DFT results

We ran vdW-DF3-opt2 on lithium metaniobate in P4mm and found that its mean atomic volume is 12.6 Å³/atom. Measurements on LiNbO3 (R3c) find a volume of 10.61 Å³/atom (293 K, diffraction).
We ran LDA on ordered Sn0.5Ge0.5S0.5Te0.5 in R3m and found that its calculated band gap is 0.19 eV.
When lithium scandium diphosphate in P21 is calculated with r²SCAN, the rms vibrational amplitude of Li in the a direction at 298 K is 0.132 angstrom, the rms vibrational amplitude of Li in the b direction at 298 K is 0.111 angstrom, the √⟨u_c²⟩ of Li at 298 K is 0.127 angstrom, the rms vibrational amplitude of Sc in the a direction at 298 K is 0.074 angstrom, the rms vibrational amplitude of Sc in the b direction at 298 K is 0.072 angstrom and the √⟨u_c²⟩ of Sc at 298 K is 0.078 angstrom.
We ran PBEsol on TiPbSc2O6 in R3 ((0001) in-plane biaxial strain of +1.2%) and found that its static dielectric constant ε0 is 33.4.
We ran r²SCAN on Zn6Cr in Fm-3m and found that its volume-specific absorption cross-section σ_abs/V of a small sphere in H₂O (400–700 nm) is 11 μm²/μm³ and its volume-specific absorption cross-section σ_abs/V of a small sphere in H₂O (700–1350 nm) is 3.8 μm²/μm³.
When Y2H2BrI3 in P-6m2 (P3m1 ordering, 15% unlike pairs) is calculated with PET-OMAD-S (machine-learned potential) (remark: doubtful: it includes the strain energy of another functional's geometry), the ΔE relative to the P3m1 ordered structure (20% unlike pairs) is 0.418 meV/atom.
We ran r²SCAN on a neutral P vacancy (V_P) in chalcopyrite zinc silicon diphosphide (P-rich) and found that its ΔEf is 3.41 eV.
We ran r²SCAN+rVV10 on Mo3Sn2O8 in R3m (spin-restricted) and found that its theoretical density is 5.66 g/cc and its cohesive energy of the solid is 5.59 eV per atom.